Simulation summary

When MnZn3Pt12 intermetallic in Im-3m is calculated with MACE-MPA-0 (machine-learned potential), the bulk modulus B_0 is 208 GPa.

We ran DFT-HSE06 on hexagonal ReB2 and found that its bulk modulus B_0 is 370 GPa. As measured, it has a bulk modulus of 317 GPa (polycrystal, 300 K, resonant ultrasound spectroscopy).

We ran r²SCAN+rVV10 on Cs2Hg2TeS2 in Amm2 and found that its bulk modulus B_0 is 13 GPa.

When Mn5Co6As (manganese cobalt arsenide) in Immm is calculated with DFT-r2SCAN, the bulk modulus B_0 is 205 GPa.

We ran PET-OMat-S (machine-learned potential) on ZnTl2 intermetallic in I4/mcm and found that its bulk modulus B_0 is 30 GPa.

We ran DFT (LDA) on ordered PdS0.5Se0.5 in P-4m2 and found that its bulk modulus B_0 is 112 GPa.

We ran EAM (force field) on Ag4Ni5 in I4/mmm and found that its bulk modulus B_0 is 104 GPa.

When LuAuS2 (lutetium gold sulfide) in P6_3/mmc is calculated with DFT-r2SCAN, the bulk modulus B_0 is 65 GPa.